DFT results

With DFT (r2SCAN), we obtain for AgCaCl3 (Cmcm) a density ρ of 3.52 g cm⁻³ and an atomization energy per atom of 3.62 eV atom⁻¹.
Calculations on aluminum antimonide (biaxial ε_∥ = +1.5%, (001) plane) with PBE+SOC yield an atomic volume of 30.7 A^3/atom. In the lab, unstrained AlSb (F-43m) shows a volume of 28.86 Å³/atom (diffraction).